compound	symmetry	case	theory	result	observed
Bi2Te3	-	sheet, two layers, turned 180°, Te over Te	DFT (LDA)	interlayer binding energy of the bilayer 0.106 J/m^2	-
orthorhombic Li1 Mg1 O4 V1	Cmcm, #63	-	r2SCAN+U	V/N 10.7 Å³/atom	volume 10.80 Å³/atom (293 K, diffraction)
orthorhombic Ca4 H2 O11 Si3	Ama2, #40	-	DFT-r2SCAN	static relative permittivity 7.8	-
NbIr2Al	P4/mmm	-	PET-OMAD-S (machine-learned potential)	V/N 14.5 Å³/atom	-
purple plague (gold dialuminide)	Fm-3m, #225	-0.8% biaxial strain in the (110) plane	PET-OMat-S (machine-learned potential)	lowest q = 0 optical phonon frequency ν_opt (minus sign if imaginary) 203.0 cm^-1	-
B1 cadmium monoxide	-	+1.5% biaxial strain in the (111) plane	SevenNet-0 (machine-learned potential)	lowest q = 0 optical phonon frequency ν_opt (minus sign if imaginary) 218.4 cm^-1	-
monoclinic Nb2 Pd1 S3 Se3	Cm, #8	-	PBE+D3(BJ)	density of states within about 0.2 eV of the Fermi energy 0.175 states/eV per atom	-
wurtzite boron monophosphide	P63mc, #186	-	GLLB-SC	reciprocal of the direction-averaged inverse hole effective mass 0.367 m_0	-
Mg2(SO4)(TeO3)	P1	-	DFT-r2SCAN	crystallographic density Dx 3.51 g/cm3; cohesive energy Ec 4.57 eV atom⁻¹	-
trigonal Ba1 Fe4 O7	P312, #149	-	r2SCAN+U	magnetic moment 0.00 Bohr magnetons per atom	-
rhombohedral Cs2 O9 Os2	R-3m, #166	-	DFT-r2SCAN	computed Eg 1.80 eV	-
B2 ScAl	Pm-3m, #221	-	DFT-r2SCAN	magnetic moment 0.00 Bohr magnetons per atom	-